Simulation summary

1. YPSe3S [P-1]: r2SCAN+rVV10 calculated rate of change of the minimum vertical gap with the natural logarithm of volume 2.82 eV, modulus of hydrostatic compression 18.2 GPa
2. C₃H₇ClOSn [P2₁/c]: r2SCAN+rVV10 energy above the convex hull 80 meV per atom, cohesive energy per atom 4.08 eV per atom, crystal density 2.47 g/cc, formation energy per atom including spin-orbit coupling -0.458 eV per atom
3. amorphous C73H14Si13 at 2.051 g/cm³: r2SCAN+rVV10 (remark: a learned potential made the glass; this method failed its lab check; its conductivities tend to be low) Allen-Feldman thermal conductivity at 300 K 1.08 W/m·K, 300 K thermal diffusivity 0.647 mm²/s
4. Fd-3m Bi2Ir2O7(100) on P4/nmm CaHCl(001): r2SCAN+rVV10 with HSE06 band edges (remark: this method failed a lab check: a barrier's change between two metals on one substrate) Schottky barrier to the conduction band 2.71 eV, Schottky barrier to the valence band 2.22 eV
5. CsHgTaCl₆ [P312]: r2SCAN+rVV10 zz component of the Cs electric-field-gradient tensor in its principal axis system 3.55 ×10²¹ V/m², EFG asymmetry parameter η at the Cs site 0.00, unsigned quadrupole coupling constant (QCC) of Cs 0.295 MHz, highest nuclear quadrupole resonance frequency of cesium 0.063 MHz, EFG asymmetry parameter η at the Ta site 0.00
6. V₂RuPt [Cmmm]: DFT (r2SCAN) maximum on-site magnetic moment 0.88 μ_B, saturation magnetization 0.00 T, absolute DOS spin polarization at EF 0.00 %
7. Sr2PdGe3 [Fmmm]: DFT (r2SCAN) total magnetic moment per atom 0.00 Bohr magnetons per atom
8. NaAm₃TaO₆ [R-3c]: DFT (r2SCAN) energy above the convex hull 12 meV per atom, cohesive energy per atom 5.87 eV per atom, crystal density 11 g/cc, formation energy per atom including spin-orbit coupling -2.846 eV per atom
9. BaLaCuTe2S [Cmcm]: hybrid DFT (HSE06) calculated VBM–CBM gap 1.36 eV
10. YCu₃P [I4mm]: hybrid DFT (HSE06) E_f -0.59 eV per atom
11. V₂RuRh [Amm2]: DFT (r2SCAN) average Bader volume per V atom 9.6 Å³, average Bader volume per Ru atom 17.3 Å³, average Bader volume per Rh atom 17.3 Å³
12. Y4AsC2Se [P2/m]: DFT (r2SCAN) crystal density 5.484 g/cc, nearest-neighbor distance averaged over all atoms 2.642 Å, unit-cell parameter a 6.549 Å, cell parameter along the b axis 3.740 Å, unit-cell edge length c 6.943 Å, interaxial angle β in the conventional cell 108.2 degrees
13. Zn3Y [Pm-3m]: WC density of states within about 0.2 eV of the Fermi energy 0.794 states/eV per atom, average Fermi velocity 4.969 10⁵ m/s
14. TaMn2Pt8 [C2/m]: DFT (r2SCAN) Mn spin moment magnitude (with SOC) 4.01 μ_B
15. CaCu₃Ir₄O₁₂ [Im-3]: DFT (r2SCAN) real part of the dielectric function at 633 nm 5.7
16. 1T-TiSe2 [P-3m1]: optB88-vdW rigidity modulus μ of the isotropic aggregate 23.6 GPa, Young's modulus (isotropic average) 58.1 GPa, Poisson's ratio (polycrystalline average) 0.234, C11 110 GPa, C12 25.3 GPa, C13 15.4 GPa [experimental value: C11 = 120 GPa (trigonal, single crystal, inelastic neutron scattering), C12 = 42 GPa]